Q: What does r2SCAN linear response, Monte Carlo give for KFePdF$_{6}$ [#53] (transition: Néel)?
A: The Néel point calculated by the linear-response method is 595 K.

Q: What does LDA give for GaBAs$_{2}$ [#115] (uniaxially strained by -3.6% along [110], zero transverse strain)?
A: The elastic strain energy is 12.39 meV atom⁻¹ and the uniaxial stress σ (positive in tension) is -6.123 GPa.

Task: estimate the r2SCAN+rVV10 result for Pb$_{2}$PdBr$_{6}$ [#14].
Answer: ΔH$_{f}$ -0.8 eV atom⁻¹

Q: What does r2SCAN+U+rVV10 give for Fe$_{2}$CrBr$_{6}$ [#58]?
A: The V/N is 25 Å^3/atom.

Task: estimate the PBEsol result for alpha-GeTe [#160] (-1% isotropic strain within the (0001) plane).
Answer: V/N 26 Å^3/atom
As measured, unstrained GeTe (Fm-3m) has a volume of 26.81 Å³/atom (diffraction).

Task: estimate the r2SCAN result for Mg$_{2}$NbN$_{3}$ [#71].
Answer: mass per unit volume 4.93 g/cm^3, formation energy with respect to competing phases 44 meV atom⁻¹ and cohesive energy E$_{c}$ 5.23 eV atom⁻¹

Task: estimate the r2SCAN result for GaIn$_{2}$ [#225] (fixed PtIn$_{2}$ cell) (remark: doubtful).
Answer: average v$_{F}$ 13.22 10⁵ m/s

Task: estimate the r2SCAN result for TlIn(BO$_{3}$)$_{2}$ [#148].
Answer: mass per unit volume 6.59 g/cm^3, formation energy with respect to competing phases -1 meV atom⁻¹ and cohesive energy E$_{c}$ 5.39 eV atom⁻¹

Q: What does r2SCAN+rVV10 give for LiPdSb [#216]?
A: The magnetic moment is 0.0 μB/atom.

Task: estimate the derived from strained cells' stresses (r2SCAN+rVV10) result for Cs$_{2}$AuBi [#63] (temperature: 600, carriers: electrons, doping: 19).
Answer: v$_{L}$ 1.8 km/s

Q: What does r2SCAN+U give for Fe$_{5}$O$_{5}$F$_{3}$ [#1]?
A: The ΔH$_{f}$ is -1.9 eV atom⁻¹.

Task: estimate the r2SCAN result for LaTa$_{2}$O$_{5}$N [#123].
Answer: V/N 14 Å^3/atom